DFT results

| Compound | Space group | Functional | Remark | Result | experiment |
|---|---|---|---|---|---|
| Na₂Ag₂SeS | P4mm, #99 | LDA | doubtful: the gap is so narrow that the bands may be crossed or inverted | theoretical band gap 0.04 eV | - |
| EuIn₂P₂ | P6₃/mmc, #194 | r²SCAN+rVV10 | the magnetic order is undecided | largest atomic moment 6.81 μB; magnetisation 0.65 T; size of the spin polarisation at Fermi level 100 %; lead of parallel spins over the best other order 1 meV per magnetic atom | saturation moment per atom 1.408 μB (hexagonal layered Zintl phase, single crystal, magnetization) |